{"compound": "CuAlOSe", "space_group": "#129", "method": "r2SCAN+rVV10", "length of lattice vector a [Å]": 3.512, "lattice parameter c [Å]": 8.712, "density [g/cc]": 5.734, "mean nearest-neighbor separation [Å]": 2.208}
{"compound": "BaZn2O3", "space_group": "Immm", "system": "at 300 K", "method": "DFT-r2SCAN", "median free path ℓ of the phonons that carry heat [nm]": 19, "median v_g (heat carriers) [km s⁻¹]": 2.8, "median lifetime of heat-carrying phonons [ps]": 6.3}
{"compound": "Lu3(SeO3)4F", "space_group": "#173", "method": "DFT-r2SCAN", "stiffness coefficient c11 [GPa]": 84.5, "stiffness coefficient c12 [GPa]": 41.1, "stiffness coefficient c13 [GPa]": 25.1, "stiffness coefficient c33 [GPa]": 116, "stiffness coefficient c44 [GPa]": 29.9}
{"compound": "LaPmO2Br2", "space_group": "#99", "method": "r2SCAN+rVV10 shifted to the HSE06 gap", "ordinary refractive index at 589 nm": 2.11, "refractive index n_c at 589 nm": 2.06}
{"compound": "Mn2PtAuSb2", "space_group": "#160", "method": "DFT-r2SCAN", "stiffness coefficient c11 [GPa]": 150, "stiffness coefficient c12 [GPa]": 82.1, "stiffness coefficient c13 [GPa]": 74.6, "stiffness coefficient c33 [GPa]": 155, "stiffness coefficient c44 [GPa]": 27.8, "stiffness coefficient c14 [GPa]": -10.1}
{"compound": "SrZrO3", "space_group": "R-3", "method": "DFT-PBEsol", "Hill shear modulus [GPa]": 50.87, "E_VRH [GPa]": 134.2, "c11 [GPa]": 234.2, "c12 [GPa]": 122.3, "c13 [GPa]": 71.89, "experimental value": "SrZrO3 (perovskite, Pnma): Young's modulus 169.5 GPa (ceramic, pressureless sintered, nanoindentation)"}
{"compound": "Ru4Pd2Ag7Zn2Ge3", "space_group": "#123", "method": "DFT-PBEsol", "ΔE_f [eV atom⁻¹]": -0.18}
{"compound": "Ba2Pd6BP", "space_group": "R-3m", "method": "DFT-r2SCAN", "optical dielectric constant (real part, 633 nm)": -0.14, "imaginary dielectric function ε_2(633 nm)": 18}
{"compound": "CsLuW2O8", "space_group": "P2/c", "system": "at 600 K", "method": "DFT-r2SCAN", "lattice contribution to the thermal conductivity along a within one grain of size 100 nm [W m-1 K-1]": 0.51, "κ_L ∥ b (within one 100 nm grain) [W m-1 K-1]": 1.1, "κ_L along c in a single 100 nm grain [W m-1 K-1]": 1.8}
{"compound": "Pd9SnBi2", "space_group": "#123", "method": "DFT-r2SCAN", "hyperbolic bandwidth [eV]": 0.00, "average interband ε₂ between 800 and 2500 nm": 31}
{"compound": "Mg2PoSe", "space_group": "#122", "method": "r2SCAN+rVV10", "electron DOS mass m_de [m_0]": 0.16, "300 K effective density of conduction-band states N_C [cm⁻³]": 1.6e+18, "gap to the next-higher conduction band [eV]": 0.72, "hole effective mass [m_0]": 1.8, "hole density-of-states effective mass [m_0]": 2.3, "effective valence band density of states (300 K) [cm⁻³]": 9e+19}
{"compound": "Sc4Hf4Co3IrCu4", "space_group": "#215", "method": "DFT-PBEsol", "density [g/cc]": 9.964, "mean nearest-neighbor separation [Å]": 2.723, "length of lattice vector a [Å]": 6.323, "mean Ir–neighbor distance (8 nearest neighbors) [Å]": 2.767, "mean Co–neighbor distance (8 nearest neighbors) [Å]": 2.729}
{"compound": "PbSn2O6", "space_group": "#150", "system": "(30-32) facet", "method": "DFT-r2SCAN", "specific surface energy [J m-2]": 1.34}
{"compound": "Ca2SiB2O7", "space_group": "#113", "method": "DFT-r2SCAN", "B/G ratio": 1.65, "P-wave velocity V_P [km s⁻¹]": 9.21, "shear sound velocity [km s⁻¹]": 5.33, "average elastic wave velocity v_m [km s⁻¹]": 5.92, "T_D [K]": 815, "glass limit of κ_lat [W m-1 K-1]": 2.4}
{"compound": "ZrTa(PO4)3", "space_group": "#161", "method": "DFT-r2SCAN", "dimensionless Fröhlich coupling strength for electrons": 5.67, "dimensionless Fröhlich hole–phonon coupling constant": 8.57, "average longitudinal optical (LO) phonon energy [meV]": 85}
{"compound": "Ba2La4Sb3O2", "space_group": "#139", "method": "r2SCAN+rVV10", "electric field gradient (EFG) V_zz at barium nuclei [×10²¹ V/m²]": -4.75, "barium electric field gradient (EFG) asymmetry parameter": 0.00, "magnitude of the Ba quadrupole coupling constant [MHz]": 27.1, "highest nuclear quadrupole resonance frequency of barium [MHz]": 13.6, "electric field gradient (EFG) V_zz at lanthanum nuclei [×10²¹ V/m²]": -11.6, "lanthanum electric field gradient (EFG) asymmetry parameter": 0.31}
{"compound": "CsC6HO4Cl2·2H2O", "space_group": "P21/c", "method": "r2SCAN+rVV10", "volume per atom [Å³/atom]": 12.3, "experimental value": "volume 13.11 Å³/atom (293 K, diffraction)"}
{"compound": "Ni5Ga2Si", "space_group": "I4/mmm", "method": "DFT-r2SCAN", "calculated E_gap [eV]": 0.00}
{"compound": "orthorhombic SrZnO2(100)/trigonal La2O3(0001) stack, lattice match 2", "method": "r2SCAN+rVV10 with HSE06 band edges", "VBO (SrZnO2 relative to La2O3) [eV]": 1.37, "CBO (SrZnO2 relative to La2O3) [eV]": -0.0515}
{"compound": "Ti3TaFe2", "space_group": "P4/mmm", "method": "DFT-r2SCAN", "D(E_F) with spin-orbit interaction [per eV per atom]": 0.65, "cohesive energy including spin-orbit coupling [eV atom⁻¹]": 5.23}
{"compound": "Mn2Al3Ga3", "space_group": "#21", "system": "(001) biaxial strain, ε = +1.2%", "method": "DFT-HSE06", "remark": "doubtful", "energy relative to the unstrained structure [meV atom⁻¹]": 1.966, "mean in-plane stress σ_∥ (positive = tensile) [GPa]": 1.535}
{"compound": "clinocervantite (antimony(III,V) oxide)", "system": "N_O, 8f lattice site located at 0.09, 0.09, 0.97", "method": "r2SCAN with HSE06 band edges", "E_ZPL (electron capture, initial charge 0) [eV]": 2.30, "mean phonon energy E_ph for capture of an electron by the 0 charge state [meV]": 48}
{"compound": "ZrRuCoGa", "space_group": "#216", "method": "AM05", "remark": "doubtful: it includes the strain energy of another functional's geometry", "ΔE_f [eV atom⁻¹]": -0.52}
{"compound": "MnCoRuSb", "space_group": "#216", "method": "DFT-r2SCAN", "n(Mn 3d) per atom summed over filled states": 5.7, "DOS-weighted average of E − E_F over occupied Mn 3d states [eV]": -2.70, "n(Co 3d) per atom summed over filled states": 8.0, "DOS-weighted average of E − E_F over occupied Co 3d states [eV]": -2.10, "n(Ru 4d) per atom summed over filled states": 7.7, "DOS-weighted average of E − E_F over occupied Ru 4d states [eV]": -2.66}
{"compound": "SrAgGaN", "space_group": "#129", "method": "DFT-r2SCAN", "ΔE_f [eV atom⁻¹]": -0.51}
{"compound": "Na2ThAu2Se4", "space_group": "C2/m", "method": "DFT-PBEsol", "lowest zone-center optical phonon frequency (negative if imaginary) [cm^-1]": 29.00}
{"compound": "MgBr2/SnS2 bilayer", "method": "r2SCAN+rVV10 with HSE06 band edges", "CBO (MgBr2 relative to SnS2) [eV]": 2.77}
{"compound": "Y2AgAuO4", "space_group": "P-6m2", "method": "DFT-r2SCAN", "mean Ag on-site force constant [N/m]": 132, "mean Y on-site force constant [N/m]": 216, "mean Au on-site force constant [N/m]": 176, "mean O on-site force constant [N/m]": 184}
{"compound": "BiB2O4(OH)", "space_group": "P31", "method": "DFT-r2SCAN", "rms vibrational amplitude of bismuth along a single axis at T = 0 K [Å]": 0.034, "rms vibrational amplitude of hydrogen along a single axis at T = 0 K [Å]": 0.128, "rms vibrational amplitude of boron along a single axis at T = 0 K [Å]": 0.051, "rms vibrational amplitude of oxygen along a single axis at T = 0 K [Å]": 0.056}
{"compound": "Ca4AuIn", "space_group": "#15", "method": "DFT-r2SCAN", "electric field gradient (EFG) V_zz at indium nuclei [×10²¹ V/m²]": 11.8, "indium electric field gradient (EFG) asymmetry parameter": 0.08, "magnitude of the In quadrupole coupling constant [MHz]": 220, "highest nuclear quadrupole resonance frequency of indium [MHz]": 36.7}
{"compound": "SrAg4Si2", "space_group": "#65", "method": "DFT-r2SCAN", "first-neighbor distance r(Si–Si) [Å]": 2.37, "shortest Ag–Si distance [Å]": 2.58, "shortest Sr–Si distance [Å]": 3.34}
{"compound": "Cu2ZnSiTe3S", "space_group": "#8", "method": "r2SCAN shifted to the HSE06 gap", "calculated onset–gap separation (E_onset − E_gap) [eV]": 0.34, "direct absorption edge (α = 10 μm⁻¹) [eV]": 2.28, "589 nm absorption coefficient due to k-conserving transitions [per μm]": 7.7, "limiting efficiency of a 0.5-micrometre-thick solar cell based on the direct absorption spectrum [%]": 24.1}